compound & symmetry & system & method & remark & result & measured \\
\hline
Li4AmSb2 & R-3m, No. 166 & - & DFT-r2SCAN & - & formation enthalpy -0.83 eV/atom & - \\
CuZn2AlS4 & I-42m, No. 121 & - & DFT-r2SCAN & - & shear modulus μ 37 GPa; Young's modulus 96 GPa & - \\
CdPo & F-43m, No. 216 & - & PBEsol+SOC & - & V/N 38.0 Å³ per atom & volume 37.01 Å³/atom (diffraction) \\
PrSmCl3 & C2/m & - & r2SCAN+rVV10 shifted to the HSE06 gap & 4f levels left out & theoretical offset of the absorption onset above the band gap 0.04 eV; direct absorption onset at α = 10 μm⁻¹ 1.36 eV; direct absorption coefficient at 589 nm 20 per μm; ideal solar cell efficiency η (thickness L = 0.5 μm, direct absorption) 31.3 % & - \\
Nb2Rh2GaSb & I-42d & holes & r2SCAN + SOC & The undoped crystal's own electrons and holes change the coefficient by 10 μV/K or more up to 10¹⁸ per cm³ at 600 K and up to 10¹⁹ at 900 K, and the second set's often at heavier doping and lower temperature too. Those values, of which some even have their sign reversed, hang on the gap, and on giving electrons and holes the same relaxation time. HSE06 gives these bands a gap of 0.91 eV & thermopower at 900 K for a doping level of 1e+18 cm⁻³ -115 μV/K; thermopower at 900 K for a doping level of 1e+19 cm⁻³ 218 μV/K; thermopower at 900 K for a doping level of 1e+20 cm⁻³ 291 μV/K; thermopower at 900 K for a doping level of 1e+21 cm⁻³ 148 μV/K & - \\
KAcTe2 & P6_3/mmc, No. 194 & - & r2SCAN+rVV10 & - & E above hull 14 meV per atom; energy of cohesion 4.19 eV/atom; ρ 5.27 g/cm3; DFT+SOC formation energy -1.740 eV/atom & - \\
La2AlSi & Pmc2_1, No. 26 & - & OFR2 & - & DOS within ~0.2 eV of E_F 1.001 states/eV per atom & - \\
SrIr3B2 & P6/mmm, No. 191 & keeping the BaIr3B2 lattice & PBEsol+SOC & - & theoretical energy band gap 0.00 eV & - \\
Hf2Zr2N3 & C2/m, No. 12 & (201) surface & DFT-r2SCAN & - & γ_surf 1.92 J/m2 & - \\
La5Pd2Au5 & C2/m, No. 12 & - & DFT-r2SCAN & - & bare conduction-electron plasma energy E_p 3.05 eV; lowest unscreened intraband plasma energy over electric-field directions 2.34 eV; lowest plasmon energy ħω_pl 11.57 eV; localised surface plasmon Q factor (−ε_1/ε_2) for 633 nm light 0.55; percentage of solar radiation absorbed by an opaque slab 41 %; T_lum (film thickness 10 nm) 43 % & - \\
SrSnO3 & Imma, No. 74 & Sn antisite on the Sr site (Sn_Sr) & r2SCAN with HSE06 band edges & further charges may be stable; The perfect crystal gains by a distortion that a defect or a carrier set off in another calculation, so it is probably unstable at 0 K, and these numbers are for the undistorted form & PL FWHM (300 K, hole capture, initial charge 0) 0.61 eV & - \\
H as an interstitial at the interface of CoSi2(111) on Si(111), type A & - & 0.65×10¹⁴ per cm² & DFT-r2SCAN & the contact is strongly strained; an idealized interface; this method failed its lab check & segregation energy from bulk Si -0.87 eV; interfacial segregation energy relative to bulk CoSi2 -0.08 eV & - \\
NaCr(CO3)(PO4) & P21 & - & r2SCAN+U & - & magnetic Curie temperature 17 K; magnetic transition temperature from mean-field theory (MFT) 32 K; Weiss temperature θ_W 32 K; bandwidth of spin-wave excitations 15 meV; spin wave stiffness D 21 meV Å²; exchange stiffness A 0.12 pJ/m & - \\
Zr2Pd4Au3 & C2/m, No. 12 & - & DFT-r2SCAN & - & maximum ρλ over the transport axes 23.5 ×10⁻¹⁶ Ω m² & - \\
Sr3V2H2O5 & Immm, No. 71 & temperature: 600 K & DFT-r2SCAN & - & size of cubic forces relative to harmonic forces in per cent for classical thermal motion 20; 100 × τ_4ph⁻¹/τ_total⁻¹ for heat-carrying modes 12; wave-like tunneling share of κ_L in percent 11 & - \\
HfTaCo4 & F-43m, No. 216 & - & DFT-r2SCAN & - & orbital-resolved DOS at E_F for Hf 5d (eV⁻¹ per Hf atom) 0.81; orbital-resolved DOS at E_F for Ta 5d (eV⁻¹ per Ta atom) 1.63; orbital-resolved DOS at E_F for Co 3d (eV⁻¹ per Co atom) 0.51 & - \\